At the r²SCAN level, NiGeTe (Pbca) shows a ΔHf of -0.18 eV per atom.
According to r2SCAN+rVV10, Fm-3m Cu(100) on P4/nmm LaSF(101), fit 3 has a minimum distance across the interface d_min of 2.27 Å and an interfacial dipole shift of 0.244 eV.
According to r²SCAN, BiTlP₂S₆ (P2₁) has an electron mass parallel to the b-axis of 2.0 m0, an effective mass mn* for electrons 4° away from the a axis of 2.8 m0 and an electron mass 4° off the ab-plane normal of 2.9 m0.
According to r²SCAN, RhY₂SbO₇ (Imma) has a Sb rms displacement from equilibrium along a, ⟨u_a²⟩^(1/2), at 298 K of 0.049 Å, an rms vibrational amplitude of Sb in the b direction at 298 K of 0.048 Å, a u_rms of Sb along c at 298 K of 0.050 Å, an O rms displacement from equilibrium along a, ⟨u_a²⟩^(1/2), at 298 K of 0.072 Å, an rms vibrational amplitude of O in the b direction at 298 K of 0.070 Å and a u_rms of O along c at 298 K of 0.071 Å.
At the r²SCAN level, Li₄B₂O₅ (C2/c) shows a ρ_calc of 2.22 g/cm3, a decomposition energy (negative if stable) of 41 meV per atom and a cohesive energy (E_coh) of 5.42 eV per atom.
According to r²SCAN, YCo4Sn4Ge2 (I-42m) has a shortest Co–Ge bond length of 2.42 Å, a shortest Co–Sn bond length of 2.49 Å and a shortest Y–Co bond length of 2.94 Å.
At the r2SCAN+rVV10 level, CaMg2Sb2 (P-3m1) shows a net spin moment of 0.00 μ_B/atom.
At the r2SCAN+rVV10 level, amorphous La₁₉.₄Te₁₇.₂O₆₃.₄ (remark: a learned potential made the glass) shows an isochoric specific heat capacity from harmonic phonons at 100 K of 0.181 J/(g K), an isochoric specific heat capacity from harmonic phonons at 150 K of 0.245 J/(g K), an isochoric specific heat capacity from harmonic phonons at 200 K of 0.290 J/(g K), an isochoric specific heat capacity from harmonic phonons at 250 K of 0.322 J/(g K), an isochoric specific heat capacity from harmonic phonons at 300 K of 0.344 J/(g K) and an isochoric specific heat capacity from harmonic phonons at 400 K of 0.373 J/(g K).
At the r²SCAN level, intermetallic Y₂RhIrIn₄ (Amm2) shows a computed band gap with SOC of 0.00 eV.
According to HSE, the intermetallic La₃Zn₂(101) surface (I4/mmm) (7.3 Å film) (remark: doubtful: it includes the strain energy of another functional's geometry) has an E_surf of 0.93 J/m².
According to HSE, C₁₄H₆Cl₂F₄N₆ (P2₁/c) has a computed direct band gap of 2.66 eV and a computed band gap with SOC of 2.66 eV.
According to HSE, the intermetallic LuPdAl(101̄0) surface (P6̄2m) (18.6 Å film) has a near-Fermi-level density of states (DOS, window half-width ≈ 0.2 eV) of 0.511 states/eV per atom.
At the GFN1-xTB (tight binding) level, β-Si₃N₄ (P6₃/m) (-1.6% uniaxial strain along [0001]) shows an average volume per atom of 11.2 Å³/atom. Measurements on unstrained Si3N4 (P63/m) find a volume of 10.40 Å³/atom (295 K, diffraction).
At the r2SCAN+rVV10 level, RbTl₂UBr₈ (rubidium thallium uranium bromide) (P2/m) shows a Vzz(Rb) of -3.39 ×10²¹ V/m², a η of the EFG at Rb of 0.24, a Rb quadrupolar coupling magnitude of 10.9 MHz, a highest Rb NQR frequency of 5.52 MHz, a Vzz(Tl) of 17.8 ×10²¹ V/m² and a η of the EFG at Tl of 0.57.
According to r²SCAN, the In–Pd antisite pair in intermetallic Pd₂In (Pnma) (charge: 0) has an antisite pair formation energy (nearby sites) of 1.32 eV.
At the r2SCAN+U and PBEsol+U level, Sr5Mn5O13 (P4/m) shows an electronic dielectric constant of 7.51, a vibrational part of the static dielectric constant of 15.0, an optical index n of 2.74, a Δn of 0.172, an optical reflectivity at photon energies below Eg of 0.216 and an electronic polarizability volume of 46.3 Å³ per formula unit.